Calculated properties

| Formula | Symmetry | System | measured | Method | Remark | Mean atomic volume [Å3/atom] |
|---|---|---|---|---|---|---|
| Cu3Te | Pm-3m, no. 221 | - | - | HSE06 | - | 15.4 |
| Rb3(SO4)F | I4/mcm, no. 140 | - | - | r2SCAN | - | 18.1 |
| Tl2AgU2Se6 | C2/m, no. 12 | - | - | r2SCAN+rVV10 | - | 30.1 |
| NaTa(BO3)2 | R-3, no. 148 | - | - | r2SCAN | - | 10.9 |
| W6RuC7 | P-6, no. 174 | - | - | r2SCAN | - | 10.3 |
| ordered In0.25Al0.75As | P-43m, no. 215 | - | - | r2SCAN | - | 24.1 |
| Hg3ZnS2Te2 | Amm2, no. 38 | - | - | PET-MAD-S 1.6+D3(BJ) (machine-learned potential) | - | 28.3 |
| NbTi2SiC4 | P3m1, no. 156 | - | - | r2SCAN+D3(BJ) | - | 12.5 |
| CaTi2S4 | P-1, no. 2 | - | - | r2SCAN | - | 20.3 |
| AgTe2 | P-3m1, no. 164 | - | - | rev-vdW-DF2 | - | 26.6 |
| SrCa5Zn6 | Cmmm, no. 65 | - | - | r2SCAN | - | 25.2 |
| Pd2AgS3 | P-3m1 | - | - | TPSSh | - | 18.4 |
| IrRuGe | P-62m, no. 189 | - | - | SevenNet-l3i5 (machine-learned potential) | - | 14.8 |
| ordered Hf0.5Ti0.5O2 | Cmmm, no. 65 | - | - | r2SCAN | - | 11.5 |
| Cu4HgF12 | Immm, no. 71 | - | - | r2SCAN | - | 12.9 |
| ordered Hg0.5Zn0.5O | I-42d, no. 122 | - | - | PET-OMat-S (machine-learned potential) | - | 15.1 |
| FeNi5Al2 | I4/mmm, no. 139 | - | - | PBEsol | - | 11.1 |
| K3PS4 | Pnma, no. 62 | - | volume = 26.93 Å³/atom (diffraction) | r2SCAN | - | 27.2 |
| Ca4Ir0.75Pd0.25O6 | R-3c, no. 167 | randomly substituted solid solution | - | r2SCAN | - | 12.7 |
| MnIr2Co | I-4m2, no. 119 | - | - | MACE-MPA-0 (machine-learned potential) | - | 13.1 |
| Sc2TiGa9 | P4/mmm | - | - | r2SCAN | - | 16.4 |
| hcp Zn | - | relaxed from hcp | volume = 15.21 Å³/atom (diffraction) | HSE06 | - | 15.1 |
| Sr5C4S | Cm, no. 8 | - | - | r2SCAN+rVV10 | - | 27.7 |
| Cr7Ga3 | C2/m | - | - | PBEsol | doubtful | 12.5 |
| Cs2Rb2BeAsP | R3m, no. 160 | - | - | BEEF-vdW | - | 41.9 |
| Na2CdSnO4 | P2/m, no. 10 | - | - | r2SCAN | - | 12.5 |
| SrLaPt4 | C2/m, no. 12 | - | - | r2SCAN | - | 23.3 |
| Co2MnO5(OH) | Cm, no. 8 | - | - | r2SCAN | - | 8.3 |
| TaRu5Al4 | P4/mmm | - | - | HSE06 | - | 13.7 |
| Tl2Au2Se3S | Amm2 | - | - | MACE-MPA-0 (machine-learned potential) | - | 29.5 |
| Hf2GeN | P63/mmc | - | - | r2SCAN | - | 15.2 |
| K2YO6I | Fm-3m, no. 225 | - | - | MACE-MPA-0 (machine-learned potential) | - | 14.6 |